PdZr₂Sb₃ (space group P4̄m2, #115) by PET-MAD-S 1.6 (machine-learned potential) → cell volume per atom 22.6 Å³ per atom
Sn2TeSeO10 (space group C2) by HSE06 → cell volume per atom 15.3 Å³ per atom
Ir₂Y₂Si₂C (space group C2/m, #12) by r2SCAN → cell volume per atom 16.7 Å³ per atom
BiB₂Se₆ (space group P1̄, #2) by r2SCAN+rVV10 → cell volume per atom 27.5 Å³ per atom
VU₃Tl₃S₈ (space group R3̄m, #166) by r2SCAN+rVV10 → cell volume per atom 26.7 Å³ per atom
Ru2Co11NiZn2 (space group I4/mmm), +1% biaxial strain in the (001) plane by PET-OMat-S (machine-learned potential) → cell volume per atom 11.5 Å³ per atom
FeLiSe₂ (space group P1, #1) by r2SCAN+rVV10 → cell volume per atom 22.7 Å³ per atom
HgLaNaF₆ (space group P3, #143) by r2SCAN → cell volume per atom 13.5 Å³ per atom
PuAgCs₂I₆ (space group C2/m, #12) by r2SCAN+rVV10 → cell volume per atom 42.6 Å³ per atom
Na2CN2 (space group C2/m) by r2SCAN → cell volume per atom 12.7 Å³ per atom
PuLiNa₂Br₆ (space group R3, #146) by r2SCAN+U → cell volume per atom 30.1 Å³ per atom
epsilon-SnAg₃ (space group Pmmn, #59) by PBEsol → cell volume per atom 18.0 Å³ per atom [experimental value: volume = 18.49 Å³/atom (diffraction)]
B₄N₂PAs (space group P3m1, #156), external pressure of 6 GPa by PBEsol → cell volume per atom 8.9 Å³ per atom
Mg₃SrCs₄F₁₂ (space group R3̄m, #166) by r2SCAN → cell volume per atom 17.6 Å³ per atom
Cu₄Nb (space group P6₃/mmc, #194) by r2SCAN → cell volume per atom 13.2 Å³ per atom
In₂Ag₄CaSr₅ (space group C2/m, #12) by HSE06 → cell volume per atom 31.0 Å³ per atom
Sc2SbTe (space group P4/mmm) by r2SCAN+rVV10 → cell volume per atom 25.1 Å³ per atom
AgZnGa (space group P3m1) by r2SCAN → cell volume per atom 16.2 Å³ per atom
LaAgPt2In2 (space group Cccm) by r2SCAN → cell volume per atom 21.4 Å³ per atom
Cu₄Lu₃YC₄ (space group Fmm2, #42) by SevenNet-l3i5 (machine-learned potential) → cell volume per atom 15.5 Å³ per atom
HgMgO₂ (space group R3̄m, #166), ε_[0001] = +1.2%, uniaxial by r2SCAN → cell volume per atom 13.4 Å³ per atom
C₂H₁₀N₂O₆P₂Zn₂ (space group P2₁/c, #14) by r2SCAN+rVV10 → cell volume per atom 9.9 Å³ per atom [experimental value: volume = 10.21 Å³/atom (298 K, diffraction)]
C₂₁H₁₆NOP (space group P1̄, #2) by r2SCAN+rVV10 → cell volume per atom 10.1 Å³ per atom
Zr6CSb (space group R-3) by TM → cell volume per atom 20.6 Å³ per atom